crystal, space group, system, functional, remark, result, measured
C14H22Cd2N6O12, "P-1, #2", -, r²SCAN+rVV10, -, bulk modulus K 21 GPa, -
Y3Rh9Si2Sb3, "P-62m, #189", -, r2SCAN, -, "ħω_p (intraband, unscreened) 3.62 eV; lowest principal unscreened plasma frequency 1.79 eV; energy of the lowest plasmon mode 18.36 eV; solar-weighted absorptance of an optically thick sample 44 %; visible light transmission (VLT) through a 10 nm film 25 %; energy width ΔE of the hyperbolic window 0.00 eV", -
Rb3Pa2UN6, "C2/m, #12", -, r2SCAN, -, saturation magnetic polarisation J_s 0.052 T, -
ErRhGa, "Pnma, #62", -, r2SCAN, -, average Bader charge of Er 1.56 e; average Bader charge of Rh -1.48 e; average Bader charge of Ga -0.08 e, -
Hg3PaS2Cl6, C2/m, -, HSE06, -, theoretical bandgap energy 1.05 eV, -
magnesium aluminate spinel, -, +0.75% uniaxial strain parallel to [111], r2SCAN, "doubtful: the k-mesh, or the interpolation on it, may be too coarse", strong-absorption onset (α = 10 μm⁻¹) 6.620 eV, -
ordered ZrS0.5Se1.25Te0.25, "P3m1, #156", -, r²SCAN+rVV10, -, lowest ω_opt(Γ) (< 0 if imaginary) 17.13 1/cm, -
C15 HfNi2, "Fd-3m, #227", -, r2SCAN, -, electric field gradient V_zz at Hf 0.00 ×10²¹ V/m²; electric field gradient V_zz at Ni -2.05 ×10²¹ V/m²; asymmetry parameter of the electric field gradient at Ni 0.00; absolute value of the nuclear quadrupole coupling constant of nickel 8.04 MHz; highest pure quadrupole resonance frequency of nickel 4.02 MHz, -
BiMn2O5, Pbam, -, r²SCAN+U, -, phonon cut-off frequency ν_max 683 1/cm; phonon band centre 358 1/cm; T_D derived from the average phonon frequency 687 K; maximum phonon gap 0 1/cm; zero-point energy (ZPE) 66.6 meV atom⁻¹; heat capacity per unit mass at constant volume and 298 K 0.382 J/g·K, -
CaPdAs2, Cmcm, -, r2SCAN, -, elastic constant C44 1.4 GPa; elastic constant C55 74.9 GPa; elastic constant C66 9.5 GPa, -
Ti5Ge3, "P6_3/mcm, #193", -, r2SCAN, -, average volume per atom 16.0 Å³/atom, volume = 16.06 Å³/atom (diffraction)
ordered In0.125Ga0.875Se0.75S0.25, "P3m1, #156", +2% uniaxial strain parallel to [11-20], r²SCAN+D3(BJ), -, energy relative to the unstrained structure 2.687 meV atom⁻¹; uniaxial normal stress (compression negative) 1.727 GPa, -
ordered Hg0.5Cd0.5Cl, "R-3m, #166", -, r²SCAN+rVV10, -, theoretical smallest direct gap including spin–orbit coupling (SOC) 2.81 eV, -
diamond cubic silicon, -, N_Si-Te_Si, r2SCAN, -, "complex binding energy ((N_Si-Te_Si)• from N_Si× + Te_Si•, energy released on pairing) 2.34 eV", -
CIPSe, "P-31c, #163", n-type carriers, HSE06 with spin–orbit coupling, -, "S (300 K, doping 1e+18 cm⁻³) -289 μV/K; S (300 K, doping 1e+19 cm⁻³) -117 μV/K; S (300 K, doping 1e+20 cm⁻³) -50 μV/K", -
CaLaBr4, C2/c, -, r²SCAN+rVV10, -, spectral position of the reflectivity minimum 410 nm; reflectance at the dip minimum 8 %, -
Cu15InAl4, P4/mmm, -, r2SCAN, -, Al 3p orbital occupancy per atom 2.7; occupied Al 3p band center relative to the Fermi level -4.10 eV, -
BaAu3Si, "C2/m, #12", "neutral point defect Ba_Au (8-fold site), pure-element reservoirs, 30-atom supercell", MACE-MPA-0 (machine-learned potential), -, defect formation energy 1.15 eV, -
Cs2In2(Te4O10)(TeO3)2, "P-1, #2", using the r²SCAN-relaxed structure, "G0W0 and the Bethe-Salpeter equation, for the lowest exciton, which may be dark or indirect", -, theoretical optical gap E_opt 4.31 eV, -
C18H42O2OsP2, "P-1, #2", -, r²SCAN+rVV10, -, elastic constant C45 -0.8 GPa; elastic constant C46 -0.5 GPa; elastic constant C56 -0.1 GPa, -
CsV3O8, P21/m, at 300 K, r2SCAN, -, median group speed of heat-carrying modes in the direction of best heat conduction 1.5 km/s; median heat-carrier lifetime in the most thermally conductive direction 5.5 ps, -
Ba2Pt3Sn4Ge, "P-4m2, #115", -, r2SCAN, -, interband imaginary permittivity ε″ at 3 eV 9.4; interband imaginary permittivity ε″ at 5 eV 7.2, -
film of Ni (001) on valentinite-structured Sb2O3 (100), -, -, r²SCAN+rVV10, this method failed a lab check: a work of adhesion's change between two substrates, W_sep 0.85 J m-2; W_ad (capped at 2γ_metal) 0.85 J m-2; contact angle θ 135 deg, -
Ba2Mg12Sn7, P-3, "(10-10) surface, ending in Mg over MgSn, from the bulk band edges", HSE06, -, surface ionisation energy 3.87 eV, -
LuCoSi, P4/nmm, -, r2SCAN, -, density of states within about 0.4 eV of the Fermi energy 0.619 states/eV per atom; maximum phonon frequency at Γ (simulation cell) 374.3 1/cm, -
KHo2CuSe4, "Cmcm, #63", -, r²SCAN+rVV10, -, heat capacity per unit mass at constant volume and 298 K 0.257 J/g·K, -
BaYNi10, "Pmmm, #47", -, r2SCAN, -, worst-axis ρ_0λ 15.9 ×10⁻¹⁶ Ω m²; current spin polarization 13 %, -
ordered LuOI0.5Cl0.5, "C2/m, #12", -, r²SCAN+rVV10, -, absolute value of the nuclear quadrupole coupling constant of chlorine 6.55 MHz; highest pure quadrupole resonance frequency of chlorine 3.55 MHz, -
Fe2Pd6Ga, C2/m, -, r2SCAN, -, worst-axis ρ_0λ 16.4 ×10⁻¹⁶ Ω m²; current spin polarization 48 %, -
CsZn4P3, "P4/mmm, #123", -, r2SCAN, -, density of states effective mass for electrons 0.60 m₀; effective density of states in the conduction band at 300 K 1.2e+19 cm^-3; gap to the next-higher conduction band 1.13 eV; m_h* 0.65 m₀; m_dh* 1.8 m₀; effective valence band density of states (300 K) 6.2e+19 cm^-3, -
LaZrTe3, "C2/m, #12", -, r²SCAN+rVV10, -, La-5d N(E_F) per eV per La atom 0.28; La-4f N(E_F) per eV per La atom 0.047; Zr-4d N(E_F) per eV per Zr atom 0.69; Te-5s N(E_F) per eV per Te atom 0.002; Te-5p N(E_F) per eV per Te atom 0.068, -
Al2Te2IBr, Cm, -, r²SCAN+rVV10, -, valence-band separation E_v1 − E_v2 0.06 eV, -